First-principles data

a hybrid's calculation of manganese's light (HSE06 ΔSCF on r2SCAN+U's structure, scaled to measurement) predicts that monoclinic BaCaGaF7 (space group P2/c, No. 13) has an energy of Mn²⁺'s emission of 2.382 eV.
a hybrid's calculation of manganese's light (HSE06 ΔSCF on r2SCAN+U's structure, scaled to measurement) gives orthorhombic CaTe2O5 (space group Pbcn, No. 60) an energy of Mn²⁺'s emission of 2.16 eV.